crystal	space group	system	theory	remark	result	observed
Mg3SeS2	Cc	at 300 K	r2SCAN	-	intragranular κ_lat along the a axis (grain size 100 nm) 7.2 W m⁻¹ K⁻¹; b-axis lattice thermal conductivity of a single 100 nm grain 6.1 W m⁻¹ K⁻¹; lattice thermal conductivity along the c axis within a single 100 nm grain 7.5 W m⁻¹ K⁻¹	-
Ag6 Mg5 Zn1	Immm	-	r2SCAN	-	elastic constant C11 135 GPa; elastic constant C12 64.7 GPa; elastic constant C13 24.2 GPa; elastic constant C22 90.1 GPa; elastic constant C23 66.5 GPa; elastic constant C33 132 GPa	-
MgSb2O4	P42/mbc	-	r2SCAN	-	elastic constant C11 68.8 GPa; elastic constant C12 57.9 GPa; elastic constant C13 32.3 GPa; elastic constant C33 141 GPa; elastic constant C44 29.3 GPa; elastic constant C66 47.9 GPa	-
Y1 Zn12	C2/m	Au atom occupying a Zn lattice site (site 3 of 3), 1/24 substitution	r2SCAN+SOC	-	electronic density of states near the Fermi level (within about 0.4 eV) 0.221 states/eV per atom	-
In1 S6 Sc3	R3	-	r2SCAN shifted to the HSE06 gap	-	calculated excess of the optical onset over the energy gap 0.44 eV; photon energy at which the direct absorption coefficient reaches 10 μm⁻¹ 3.05 eV; α_dir(589 nm) 0.00 per μm; η_max of an ideal 0.5 μm thick solar cell (direct transitions only) 5.3 %	-
Cs1 O12 Se2 Ta3	P-3m1	-	revPBE+D3	-	average volume per atom 16.1 Å³/atom	volume 15.47 Å³/atom (293 K, diffraction)
Ag3 F6 Ru1	P21/c	99Ru Mössbauer spectroscopy	r2SCAN	-	isomeric shift of ruthenium referred to Ru metal -0.78 mm/s; Ru quadrupole interaction eQV_zz -1.68 mm/s; principal component of the electric field gradient at the ruthenium site -21.6 ×10²¹ V/m²; η_Q(Ru) 0.02	-
CuAu-ordered GaAs0.5P0.5	P-4m2	Ga vacancy, in the growth regime where the defect forms most readily	r2SCAN with HSE06 band edges	-	formation energy at the VBM for charge state +1 2.35 eV; formation energy at the VBM for charge state 0 3.34 eV; formation energy at the VBM for charge state -2 4.26 eV; formation energy at the VBM for charge state -3 5.41 eV	-
HoPdAs	Pnma	-	r2SCAN	-	Im ε_inter at ħω = 0.5 eV 7.5; Im ε_inter at ħω = 0.75 eV 6.1; Im ε_inter at ħω = 1 eV 13; Im ε_inter at ħω = 1.25 eV 12; Im ε_inter at ħω = 1.5 eV 13; Im ε_inter at ħω = 2 eV 18	-
LuCuO2	R-3m	(01-12) surface	r2SCAN+U+rVV10	-	surface energy σ 1.04 J/m²	-
Ir1 Pt1 Ti1	P63/mmc	-	PBEsol	without LO-TO splitting	highest Γ-point phonon frequency 280 cm⁻¹	-
O7 V2 Y2	Fd-3m	-	r2SCAN+U	-	Y 4d electron count per atom (filled states) 1.1; centre of gravity of the occupied Y 4d states with respect to the top of the valence band -4.20 eV; V 3d electron count per atom (filled states) 2.9; centre of gravity of the occupied V 3d states with respect to the top of the valence band -3.44 eV; O 2p electron count per atom (filled states) 4.9; centre of gravity of the occupied O 2p states with respect to the top of the valence band -3.55 eV	-
Ag2 Al1 F5	Immm	conduction electrons	r2SCAN with spin–orbit coupling	-	Seebeck coefficient S at T = 900 K and doping concentration 1e+18 cm⁻³ -567 μV K⁻¹; Seebeck coefficient S at T = 900 K and doping concentration 1e+19 cm⁻³ -370 μV K⁻¹; Seebeck coefficient S at T = 900 K and doping concentration 1e+20 cm⁻³ -183 μV K⁻¹	-
SrWS4	I41/a	-	LDA	-	calculated E_g 0.99 eV	-
Mn1 O6 Pd1 Te1	P-31c	calculated at 300 K	r2SCAN+U	-	size of cubic forces relative to harmonic forces in per cent for classical thermal motion 14; percentage contribution of four-phonon processes to the scattering of heat-carrying phonons 4; percentage of κ_lat carried by phonon coherences 2	-
Ba1 S3 Se1	Pnma	-	r2SCAN+rVV10	-	average volume per atom 26.4 Å³/atom	-
zinc-blende indium phosphide	-	pair made of a Be atom occupying an In lattice site and a C atom occupying a P lattice site	HSE06	Be_In–C_P(+3) has rearranged away from the named sites	(−1/+3) transition level above the valence band 0.26 eV; (−1/+3) transition level below the conduction band 1.09 eV	-
Ni2 Y1 Zr2	I4/mmm	-	N12	-	average volume per atom 19.6 Å³/atom	-
Ba1 O6 Os2	P-31m	-	r2SCAN	-	formation energy from the elements -1.67 eV/atom	-
Cl1 S2 Sb1 Sr1	C2/m	-	PET-MAD-S 1.6 (machine-learned potential)	without LO-TO splitting	highest Γ-point phonon frequency 326 cm⁻¹	-
CuCoPtS4	Imma	-	r2SCAN	-	minimum Co–S interatomic distance 2.26 Å; minimum Cu–S interatomic distance 2.29 Å; minimum Pt–S interatomic distance 2.37 Å	-
Pt3Sn/AlSb (110)	-	-	r2SCAN with HSE06 band edges	this method failed its lab check	barrier height Φ_Bn 0.96 eV; barrier height Φ_Bp 0.61 eV	-
Ag1 Cu1 F6 Fe1	C2/c	-	r2SCAN+U	-	mean phonon frequency ⟨ω⟩ for Ag atoms 83 cm⁻¹; mean phonon frequency ⟨ω⟩ for Cu atoms 203 cm⁻¹; mean phonon frequency ⟨ω⟩ for Fe atoms 267 cm⁻¹; mean phonon frequency ⟨ω⟩ for F atoms 281 cm⁻¹	-
Ga1 Pd1 Sc2	P4/mmm	-	r2SCAN	-	shear modulus G 43.9 GPa; Young's modulus (Y) 115 GPa; Poisson ratio (ν) 0.31; D_calc 6.04 g/cm^3; inverse volume compressibility 101 GPa; universal elastic anisotropy index 0.61	-
Ba2 Nb1 O6 Ta1	Fm-3m	-	r2SCAN	The state that began with all its spins parallel has lost its moments, and lies 1.3 meV per spin above this order in r2SCAN, which is far less than parallel spins do in the model. So its spins don't follow the model, and none of these values can be relied on	Weiss constant θ -128 K	-
Al5 Ba5 Sn1	P-6m2	-	PBEsol with spin–orbit coupling	-	bulk resistivity at room temperature 86.0 uOhm cm	-
vanadyl pyrophosphate	Pbcn	-	r2SCAN+U	-	mean phonon frequency ⟨ω⟩ for V atoms 336 cm⁻¹; mean phonon frequency ⟨ω⟩ for P atoms 645 cm⁻¹; mean phonon frequency ⟨ω⟩ for O atoms 516 cm⁻¹	-
B6 O13 Zn4	I-43m	Si atom occupying a B lattice site	r2SCAN with HSE06 band edges	-	unpaired electron count at charge +1 0.00; unpaired electron count at charge 0 1; unpaired electron count at charge -1 0.00	-
Pt2 Sc1 Si1	Cmcm	positive charge carriers (holes)	r2SCAN with spin–orbit coupling	The undoped crystal's own electrons and holes change the coefficient by 10 μV/K or more up to 10²¹ per cm³ at 300 K, up to 10²¹ at 600 K and up to 10²¹ at 900 K, and the second set's often at heavier doping and lower temperature too. Those values hang on the overlap, and on giving electrons and holes the same relaxation time	Seebeck coefficient S at T = 600 K and doping concentration 1e+18 cm⁻³ 6 μV K⁻¹; Seebeck coefficient S at T = 600 K and doping concentration 1e+19 cm⁻³ 6 μV K⁻¹; Seebeck coefficient S at T = 600 K and doping concentration 1e+20 cm⁻³ 6 μV K⁻¹; Seebeck coefficient S at T = 600 K and doping concentration 1e+21 cm⁻³ 5 μV K⁻¹	-
Pr2 S2 Te1	I4/mmm	-	LDA	-	largest local magnetic moment (spin contribution) 2.018 Bohr magnetons	-
Co2V2O7	P21/c	-	r2SCAN+U	-	average volume per atom 11.7 Å³/atom	volume 11.71 Å³/atom (diffraction)
Hg1 Mg1 Te4 Zn2	P3m1	-	PET-OMat-S (machine-learned potential)	-	lowest optical phonon frequency at Γ (imaginary shown as negative) 24.09 cm⁻¹	-